{"formula": "orthorhombic Sr2Ge", "sg": "Pnma", "xc": "r2SCAN + SOC", "magnitude of the valence-band spin splitting [meV]": 0.00, "linear-in-k valence-band spin-splitting parameter [eV Å]": 0.00, "SOC-induced conduction-band spin splitting [meV]": 0.00, "linear spin-splitting coefficient of the conduction band [eV Å]": 0.00}
{"formula": "ordered In₀.₂₅Ga₀.₇₅N", "sg": "No. 156", "case": "gallium-site vacancy (VGa), site 1b at 1/3 2/3 0.26, in equilibrium with the phases into which the crystal would decompose", "xc": "r2SCAN with HSE06 band edges", "formation energy in the +1 charge state with the Fermi level at the valence band maximum [eV]": 5.74, "formation energy in the -1 charge state with the Fermi level at the valence band maximum [eV]": 6.71, "formation energy in the -2 charge state with the Fermi level at the valence band maximum [eV]": 8.25, "formation energy in the -3 charge state with the Fermi level at the valence band maximum [eV]": 10.09}
{"formula": "crystalline V₃HfN₄/HfSiO₄ interface", "xc": "r2SCAN with HSE06 band edges", "remark": "a learned potential made the glass; doubtful", "φBp [eV]": 4.605}
{"formula": "chalcopyrite copper indium diselenide", "sg": "No. 122", "case": "+2.4% biaxial strain in the (110) plane", "experiment": "unstrained CuInSe2 (chalcopyrite, I-42d): band gap 1.04 eV (single crystal, 300 K, spectroscopic ellipsometry)", "xc": "PBEsol+D3(BJ)+U", "computed E_gap [eV]": 0.00}